{"compound": "cubic cesium tribromogermanate", "system": "at the lattice parameters of CsCdBr3", "method": "HSE06@PBE", "calculated min. direct gap [eV]": 0.860}
{"compound": "beta-AgI", "space_group": "P63mc", "system": "at 2 GPa", "method": "PBE0", "calculated min. direct gap [eV]": 2.717, "measured": "AgI (P63mc) at ambient pressure: band gap = 2.8 eV"}
{"compound": "ordered In0.5Ga0.5N", "space_group": "#115", "system": "[001] axis strained by +2.4%, remaining dimensions unchanged", "method": "GLLB-SC", "calculated min. direct gap [eV]": 0.910, "measured": "In0.5Ga0.5N (alloy, wurtzite, P63mc): band gap = 1.75 eV (film, 295 K, optical absorption)"}
{"compound": "zinc-blende aluminum monophosphide", "system": "-1.5% (001) biaxial strain", "method": "hybrid DFT (HSE06)", "calculated min. direct gap [eV]": 4.293, "measured": "unstrained AlP (zincblende, F-43m): smallest direct gap = 3.62 eV (300 K, excitonic gap, photoluminescence)"}
{"compound": "ordered CdSe0.5Te0.5", "space_group": "#115", "method": "hybrid DFT (HSE06)", "calculated min. direct gap [eV]": 1.227}
{"compound": "ordered In0.25Ga0.5Al0.25As", "space_group": "#115", "method": "PBE+D4", "calculated min. direct gap [eV]": 0.372}
{"compound": "Mg2Sb2Sr", "space_group": "#164", "system": "at the lattice parameters of SrMg2Bi2", "method": "PBE0@PBE", "calculated min. direct gap [eV]": 2.591}
{"compound": "Ba4Hf3ZrO10S2", "space_group": "P4mm", "system": "+2% biaxial strain in the (001) plane, other dimensions held", "method": "DFT-PBE", "calculated min. direct gap [eV]": 2.297}